{"formula": "monoclinic YAs₃O₉", "sg": "Cc", "xc": "DFT-r2SCAN", "remark": "signs depend on the cell's orientation", "r21 [pm/V]": -0.44, "r31 [pm/V]": 0.31, "r53 [pm/V]": 0.29, "r51 [pm/V]": 0.25}
{"formula": "rhombohedral BaPbB₂O₆", "sg": "R3̄", "xc": "DFT-HSE06", "calculated direct band gap [eV]": 4.09}
{"formula": "Ag2BeSnSe4", "sg": "I-4", "case": "electrons", "xc": "r2SCAN+SOC", "remark": "The undoped crystal's own electrons and holes change the coefficient by 10 μV/K or more up to 10¹⁸ per cm³ at 900 K, and the second set's often at heavier doping and lower temperature too. Those values hang on the gap, and on giving electrons and holes the same relaxation time. r2SCAN usually makes a gap too narrow. HSE06 gives these bands a gap of 1.39 eV", "Seebeck coefficient α for a doping density of 1e+18/cm³ at 300 K [μV/K]": -237, "Seebeck coefficient α for a doping density of 1e+19/cm³ at 300 K [μV/K]": -86, "Seebeck coefficient α for a doping density of 1e+20/cm³ at 300 K [μV/K]": -34}
{"formula": "orthorhombic gallium (Ga)", "sg": "Cmcm", "case": "at 12 GPa", "measured": "Ga (Cmcm) at ambient pressure: volume = 18.68 Å³/atom (257 K, diffraction)", "xc": "DFT-HSE06", "remark": "doubtful: it relaxed to a cell whose proportions differ from the given one's by over 8%", "volume [Å^3/atom]": 15.9}
{"formula": "Tm2Pd2Pb", "sg": "P4/mbm", "xc": "DFT-r2SCAN", "room-temperature resistivity [micro-ohm cm]": 25.0}
{"formula": "alpha-hafnium oxide phosphate", "xc": "DFT-r2SCAN", "formation energy from the elements [eV per atom]": -3.12}
{"formula": "HfTi4N", "sg": "C2/c", "case": "+3.6% biaxial strain in the (010) plane, other dimensions held", "xc": "DFT-r2SCAN", "average nearest-neighbor distance [angstrom]": 2.252, "shortest center-to-vertex distance in the Hf coordination polyhedron [angstrom]": 3.014, "largest Hf–ligand distance in the first coordination shell [angstrom]": 3.250}
{"formula": "tetragonal In₆Co₄Ca", "sg": "I4̄2m", "xc": "DFT-r2SCAN", "average Bader volume of Ca [Å^3]": 14.7, "average Bader volume of Co [Å^3]": 15.1, "average Bader volume of In [Å^3]": 23.9}